DFT results

With DFT-PBEsol, we obtain for gallium aluminum nitride (GaAl2N3) in I4/mmm, No. 139 ((100) plane strained biaxially by -2.25%, remaining dimensions unchanged) a computed min. direct gap of 3.550 eV. Experiment gives GaAl2N3 (alloy, P63mc) a band gap of 4.87 eV (film, optical transmittance and reflectance).
With anisotropic Eliashberg theory in PBEsol, we obtain for RaBa in Fd-3m a Tc (aniso. Eliashberg) of 0.0 K.
Calculations on Hf2ZrCN2 in P-3m1 with PET-OMat-S (machine-learned potential) yield a compression modulus of 240 GPa.
With GW (G0W0 from HSE06), we obtain for rock-salt BaO in Fm-3m a computed energy band gap of 4.30 eV. Experiment gives it a band gap of 3.95 eV.
Calculations on rhenium ruthenium aluminum silicide (Re8RuAl2Si3) in P4/mmm, No. 123 with DFT (r2SCAN) yield a 58.4 nm reflectivity calculated with time-dependent DFT of 36.8 %, a 30.4 nm reflectivity calculated with time-dependent DFT of 0.45 % and a TD-DFT optical penetration depth δp at λ = 58.4 nm of 5.9 nm.
With DFT (r2SCAN), we obtain for quadruple perovskite CaPd3V4O12 a highest magnetic moment on any atom of 0.88 μB, a net magnetization of 0.23 T, an abs(P(EF)) of 100 % and an energy advantage of parallel spin alignment over the best alternative arrangement of 57 meV per magnetic atom.
With GW (G0W0 from PBEsol), we obtain for Al4Te2SeS in P3m1 (at 8 GPa) a computed min. direct gap of 2.156 eV.
Calculations on SrLa2Hg6 intermetallic in P6/mmm, No. 191 with DFT (r2SCAN) yield a density of 10.70 g/cc, a signed distance to the hull of all other phases (positive above) of 4 meV/atom, a cohesive energy per atom of 1.95 eV atom⁻¹ and a N(EF) of 0.63 per eV per atom.
Calculations on thallium(I) selenite in P-3, No. 147 with DD-r2SCANH with spin-orbit coupling yield a computed energy band gap of 3.64 eV.
Calculations on Sc2Fe2Ge2C in C2/m with DFT (r2SCAN) yield a r.m.s. velocity on the Fermi surface of 3.20 10⁵ m/s.
With DFT-PBEsol, we obtain for GaBP2 in P3m1, No. 156 (remark: doubtful) an orientationally averaged electronic relative permittivity εr,∞ of 10.51 and a n_avg (long-wavelength limit, mean over directions) of 3.242.
Calculations on Pd3ZnIn2 intermetallic in P-3m1, No. 164 (compare: mixture) with DFT (LDA) yield a LDA equilibrium volume of 15.56 Å^3/atom and an E_f (LDA) of -0.532 eV atom⁻¹.
With PBEsol+DMFT at 600 K, we obtain for sodium iron palladium fluoride (NaFePdF6) in R3, No. 146 (double counting: following, kelvin: 600) a magnetic-ion share of the DMFT DOS at the gap edge where that share is smaller (0 if gapless or if a wide band sets the gap) of 63 %.
Calculations on the (0001) surface plane of lead telluride (Pb3Te4) in R-3m, No. 166 with DFT (r2SCAN) yield a work function Φ of 5.62 eV.
With PBEsol, at 300 K with vibrations, we obtain for Th3GeC in Cmcm, No. 63 a finite-temperature volume V at 300 K (DFT-PBEsol, vibrations included) of 23.58 Å^3/atom.
Calculations on cesium rhenium chloride (CsReCl4) in I4/mcm, No. 140 with a study of an altermagnet's splitting in HSE06 (with r2SCAN+rVV10's k-mesh correction) yield a HSE06-calculated average altermagnetic (AM) splitting of opposite-spin bands of 0.030 eV.